DFT results

compound, symmetry, system, functional, remark, result, experiment
HfFe4Ga, F-43m, -, r2SCAN, -, unscreened Drude plasma energy 3.29 eV; lowest bulk plasmon energy 16.69 eV; solar absorptance of an opaque sample 40 %; daylight transmittance of a 10 nm film 22 %; average imaginary part of the interband relative permittivity (800–2500 nm) 53, -
LiZnN, F-43m, -, r2SCAN, signs depend on the cell's orientation, piezoelectric stress constant (e14) 0.31 C/m², -
Na4Nd3TmS8, R-3m, -, r2SCAN, -, electron effective mass mn* (density of states) 0.63 m_e; NC (300 K) 1.2e+19 cm⁻³; energy separation between the two lowest conduction bands 0.08 eV; hole mass 1.4 m_e; hole DOS mass mdh 3.7 m_e; Nv at 300 K 1.8e+20 cm⁻³, -
Mg2Tl, P-62m, -, PBEsol+SOC, -, ħω_ph at 50% of cumulative ρ(77 K) 5.6 meV, -
BiCu(PO4)2, P21/m, -, r2SCAN+U, -, electric field gradient Vzz at Bi 15.1 ×10²¹ V/m²; EFG asymmetry parameter η at the Bi site 0.15; size of the Bi NMR quadrupolar coupling CQ 154 MHz; highest NQR transition frequency for Bi 25.6 MHz; electric field gradient Vzz at Cu -14.8 ×10²¹ V/m²; EFG asymmetry parameter η at the Cu site 0.85, -
InAlS2, C2/m, -, r2SCAN+rVV10, -, average volume per atom 24.9 Å3/atom, -
KEuGeS4, P21, -, r2SCAN+rVV10, -, average volume per atom 25.6 Å3/atom, "volume = 25.33 Å³/atom (167 K, diffraction)"
Y2CoNiGa4, Amm2, -, r2SCAN, -, shear modulus of elasticity 48.6 GPa; modulus of elasticity 125 GPa; Poisson's ratio 0.29; density 6.94 g/cm3; bulk modulus B 94.5 GPa; universal anisotropy index A^U 0.98, -
Pu2Pd2In, P4/mbm, "(101)-oriented surface, film thickness 6.9 Å", PBEsol, not the ground state, surface energy γ 1.34 J/m², -
glassy Hf0.55Ta0.34Y0.11O2.12, -, -, r2SCAN+rVV10, a learned potential made the glass; this method failed its lab check; its conductivities tend to be low, Allen–Feldman thermal conductivity κAF at T = 600 K 0.959 W/m·K, -
vanadium aluminum carbide MAX phase, P63/mmc, -, "r2SCAN, harmonic", without LO-TO splitting, maximum zone-center phonon frequency (no LO-TO splitting) 699 cm⁻¹, -
NiInGaF6, P312, -, HSE06, -, maximum absolute local magnetic moment on Ni (atomic-sphere integration) 1.76 Bohr magnetons, -
Cu5In, P-62m, -, LDA (VWN), -, density of electronic states g(E) within roughly 0.4 eV on either side of the Fermi level 0.301 states/eV per atom, -
δ′-dititanium nitride, -, (100)-oriented surface, r2SCAN, -, surface energy γ 2.04 J/m², -
CaLa8Co2, C2/m, -, r2SCAN, -, "unscreened plasma frequency 1.96 eV; root-mean-square Fermi velocity 2.20 ×10⁵ m/s; λ × ρ0 30.7 ×10⁻¹⁶ Ω m²; ωp,min 1.77 eV; maximum plasma frequency 2.15 eV; resistivity–mean free path product along the best axis 26.4 ×10⁻¹⁶ Ω m²", -
TaCo2, Cmmm, -, HSE06, -, minimum optical phonon frequency ω_min at the Γ point (imaginary modes negative) 98.06 cm⁻¹, -
Ba2CoSbO6, I4/mmm, -, r2SCAN+U, -, elastic stiffness C11 228 GPa; elastic stiffness C12 32.3 GPa; elastic stiffness C13 99.0 GPa; elastic stiffness C33 309 GPa; elastic stiffness C44 103 GPa; elastic stiffness C66 61.6 GPa, -
CsMnZr6I14, Cmce, -, r2SCAN+rVV10, -, magnetic moment 0.00 μB per atom, -
Mg4Bi2N, I4/mmm, "(100)-oriented surface, film thickness 6.5 Å", r2SCAN, -, density of electronic states g(E) within roughly 0.2 eV on either side of the Fermi level 0.387 states/eV per atom, -
Nb2Al, P42/mnm, -, r2SCAN, -, mean Nb on-site force constant 165 N/m; mean Al on-site force constant 147 N/m, -
CoAu3, R-3m, -, PBEsol, -, minimum optical phonon frequency ω_min at the Γ point (imaginary modes negative) 39.87 cm⁻¹, -
D024 TiPt3, -, -, r2SCAN, -, ε2^inter(0.5 eV) 44; ε2^inter(0.75 eV) 34; ε2^inter(1 eV) 41; ε2^inter(1.25 eV) 37; ε2^inter(1.5 eV) 31; ε2^inter(2 eV) 40, -
Cs3PaF8, C2/c, -, r2SCAN, -, electric field gradient Vzz at Pa 40.3 ×10²¹ V/m²; EFG asymmetry parameter η at the Pa site 0.33, -
SrCa4Te5, I4/mmm, -, r2SCAN+rVV10, -, compression modulus 40 GPa, -